First-principles data

With HSE12, we obtain for a freestanding sheet of PdGeS3 (space group No. 36) (2-layer) a computed lowest direct bandgap of 2.613 eV. Calculations on W2MoS2Se2Te2 (space group No. 156) (biaxial ε∥ = -1.5%, (0001) plane) with HSE06+D3(BJ) yield a computed lowest direct bandgap of 0.717 eV and a 50th-percentile optical transition energy of 4.190 eV. Calculations on Sr2Sc2O5 (space group P4/mmm) (on the lattice of Sr2Lu2O5) with HSE06 yield a computed lowest direct bandgap of 3.391 eV. Calculations on CdAl4P4Te (space group No. 160) (+1% uniaxial deformation along [11-20]) with HISS yield a computed lowest direct bandgap of 1.982 eV, a strain-induced change in total energy of 0.822 meV per atom and a uniaxial stress (tension positive) of 1.162 GPa. With LDA, we obtain for KRbS (space group P42/mmc) a computed lowest direct bandgap of 1.856 eV. With PBEsol, we obtain for CsNaBi2Ti4O12 (space group No. 38) (biaxial ε∥ = -0.5%, (001) plane) a computed lowest direct bandgap of 2.407 eV. Calculations on LiAs3O8 (space group C2/m) with GW (G0W0@HSE06) yield a computed lowest direct bandgap of 4.631 eV. Calculations on RbCsSc2Se4 (space group No. 187) with DD-PBE0 yield a computed lowest direct bandgap of 3.182 eV. With r²SCAN+rVV10, we obtain for AlBNP (space group No. 12) a computed lowest direct bandgap of 1.816 eV. With HSE06, we obtain for Cs2HgClBr3 (space group Immm) (+1% biaxial strain in the (100) plane) a computed lowest direct bandgap of 3.087 eV. Calculations on GaAl2N3 (space group I-4m2) (-3% biaxial strain in the (001) plane) with GW (G0W0@PBEsol) yield a computed lowest direct bandgap of 4.871 eV. As measured, GaAl2N3 (alloy, P63mc) has a band gap of 4.87 eV (film, optical transmittance and reflectance). With r²SCAN+rVV10, we obtain for calcite-type FeBO3 (space group R-3c) (+1% uniaxial strain along [0001]) a computed lowest direct bandgap of 1.654 eV. Calculations on LaInS2 (space group No. 166) (+3% biaxial strain in (0001), no Poisson relaxation) with GW (G0W0@PBEsol) yield a computed lowest direct bandgap of 2.599 eV. With B3LYP, we obtain for AlN (shear strain of +2.25% between the [0001] and [11-20] directions) a computed lowest direct bandgap of 6.194 eV. Experiment gives unstrained AlN (P63mc) a band gap of 6.1 eV. With PBE0, we obtain for Zn2SSe (space group No. 156) (+0.75% uniaxial deformation along [0001]) a computed lowest direct bandgap of 3.278 eV. Calculations on Cu2HgSnTe4 (space group I-42m) (+1.5% biaxial strain in the (001) plane) with HSE06 yield a computed lowest direct bandgap of 0.372 eV, a strain-induced change in total energy of 2.560 meV per atom and a direction-averaged in-plane stress σip (positive for tension) of 0.887 GPa. With TASK, we obtain for MgIn2HfO6 (space group R-3) (-1% uniaxial strain along [1-100]) a computed lowest direct bandgap of 4.405 eV. Calculations on Na2CaSbH (space group P4/mmm) with PBEsol yield a computed lowest direct bandgap of 1.386 eV. With HSE12, we obtain for TiNBr (space group R-3m) (+1.5% biaxial strain in the (0001) plane, other dimensions held) a computed lowest direct bandgap of 2.762 eV. Calculations on MgCd3S4 (space group No. 12) (with the lattice vectors of MgCd3Se4) with HSE06 yield a computed lowest direct bandgap of 1.970 eV. Calculations on C18H4Cl4As4S4 (space group No. 2) (-3% uniaxial deformation along [001]) with HSE12s+SOC yield a computed lowest direct bandgap of 1.399 eV. Calculations on guanajuatite (Bi2Se3) (shear strain of +1.5% between the [010] and [001] directions) with PBE0-1/3 yield a computed lowest direct bandgap of 2.635 eV. Experiment gives unstrained Bi2Se3 (rhombohedral tetradymite, R-3m) a band gap of 0.22 eV (10 K, luminescence). Calculations on a freestanding sheet of Ge2Bi2S5 with PBEsol yield a computed lowest direct bandgap of 0.745 eV. Calculations on Mg5SSe4 (space group I4/mmm) with CAM-B3LYP (remark: doubtful: the k-mesh, or the interpolation on it, may be too coarse) yield a computed lowest direct bandgap of 6.390 eV. With HSE06, we obtain for KAuPSe3 (space group No. 12) (-1.2% uniaxial deformation along [100]) a computed lowest direct bandgap of 2.109 eV, a strain-induced change in total energy of 0.120 meV per atom and a uniaxial stress (tension positive) of -0.199 GPa. Experimentally, unstrained KAuPSe3 (C2/m) has a band gap of 1.93 eV (powder, 295 K, diffuse reflectance absorption edge). Calculations on Mg2SnCdSe4 (space group C2/m) (+0.75% biaxial strain in the (010) plane) with HSE06 yield a computed lowest direct bandgap of 2.153 eV, a strain-induced change in total energy of 0.852 meV per atom and a direction-averaged in-plane stress σip (positive for tension) of 0.849 GPa. Calculations on BeAg2SnTe4 (space group I-42m) with HSE06 (remark: doubtful) yield a computed lowest direct bandgap of 0.364 eV. Calculations on Mg2TiGeSe6 (space group No. 146) with HSE06 yield a computed lowest direct bandgap of 0.600 eV. With HSE06, we obtain for CsLiZrF6 (space group No. 149) a computed lowest direct bandgap of 9.190 eV and a hole eff. mass (directional harmonic avg.) of 2.227 m_e. With r²SCAN+D3(BJ), we obtain for N2SeS2O2 (space group C2/c) a computed lowest direct bandgap of 1.746 eV. Calculations on La4Ti3O12 (space group No. 148) (biaxial ε∥ = +0.75%, (0001) plane) with r²SCAN+rVV10 yield a computed lowest direct bandgap of 3.390 eV. As measured, unstrained La4Ti3O12 (R-3) has a band gap of 3.95 eV (powder, diffuse reflectance onset). Calculations on a (100) slab of cristobalite-type GeO2 (space group No. 92) (12.5 Å thick film) with PBEsol yield a computed lowest direct bandgap of 3.128 eV. In the lab, bulk GeO2 (rutile, P42/mnm) shows a band gap of 4.68 eV (10 K, optical absorption).